Calculated properties

SiP2O7 [#176] was studied in r²SCAN, where its electron Frohlich coupling equals 1.86, its electron polaron binding equals 208 meV, its electron polaron mass equals 0.75 m_e, its hole Frohlich coupling equals 4.03, its hole polaron binding equals 465 meV and its hole polaron mass equals 8.6 m_e.
Within HSE06 with spin–orbit coupling, electrons in Ag2PbO2 [C2/c] is found to have a highest power factor over relaxation time (with a coefficient of at least 100 microvolt per K, 600 K) of 8.5 ×10¹⁰ W/(m K² s) and a highest power factor over relaxation time (with a coefficient of at least 100 microvolt per K, 900 K) of 19 ×10¹⁰ W/(m K² s).
Within revPBE0, Y2SiCrO8 [#82] (under 4 GPa) is found to have a computed band gap of 2.78 eV.
Within PBE+D3, YAg2 [#139] is found to have a formation energy of -0.34 eV/atom. When YAg2 (I4/mmm) is measured, the formation enthalpy is -0.2757 eV/atom (high-temperature direct synthesis calorimetry).
The (11-22) surface of CaSiTeO6 [P312] (ending in O over O) was studied in r²SCAN, where its filled surface states above valence top equals 1.32 eV, its empty surface states below conduction bottom equals 0.81 eV and its tensile surface stress averaged over directions equals 0.6 N/m.
Within r²SCAN, RaSr3Pd2O4F4 [#99] is found to have a net spin moment (with spin-orbit coupling) of 0.17 μB per formula unit.
Within r²SCAN, the Ta3AlC (131) surface [#63] is found to have a surface energy of 2.75 J/m2.
Within r²SCAN, NiCuZnGa [#216] is found to have a volume of 12.2 Å³/atom.
Ga4N3P [#156] was studied in GFN1-xTB (tight binding), where its volume equals 15.6 Å³/atom.
Within r²SCAN+rVV10, BiAl4Sn3P4S20Br [#1] is found to have a density of 2.95 g/cm³, an energy above competing phases of 62 meV/atom and a cohesive energy of 3.79 eV/atom.
Within MACE-MPA-0+D3(BJ) (machine-learned potential), a sheet of ZrTeSe4 [#12] (2-layer) is found to have a cleavage energy of 0.42 J/m2.
Within r²SCAN+rVV10, K3Sc2USe6 [#12] is found to have an electron effective mass of 0.72 m_e.
Within r²SCAN+rVV10, K8TiAs4 [#227] (300 K) is found to have a lattice thermal conductivity of 1.1 W/(m K), an isotopically pure lattice thermal conductivity of 1.1 W/(m K), a lattice thermal conductivity in 100 nm grains of 0.88 W/(m K), a lattice thermal diffusivity of 0.91 mm²/s, an isochoric heat capacity of 1.19 MJ/(m³ K) and a heat capacity weighted anharmonic linewidth percent of frequency of 2.0.
body-centered cubic Mo was studied in r²SCAN, where its resistivity rise at 300 K equals 0.38 % per K, its resistivity at 77 K equals 0.59 μΩ cm, its resistivity of 8nm wire along best of three axes at 300 K equals 14 μΩ cm, its current weighted mean free path at 300 K equals 13 nm, its Drude lifetime at 300 K equals 12 fs and its electronic thermal conductivity by Wiedemann Franz at 300 K equals 130 W/(m K).
MgHgCl4 [C2/m] was studied in r²SCAN+rVV10, where its hole mass (at 19° from [10−1]) equals 1.4 m_e, its hole mass (along b) equals 1.5 m_e and its hole mass (at 23° from the normal to the bc plane) equals 4.3 m_e.
Within r²SCAN+rVV10, the (123) surface of BaMgI4 [I41/a] is found to have a surface energy of 0.27 J/m2.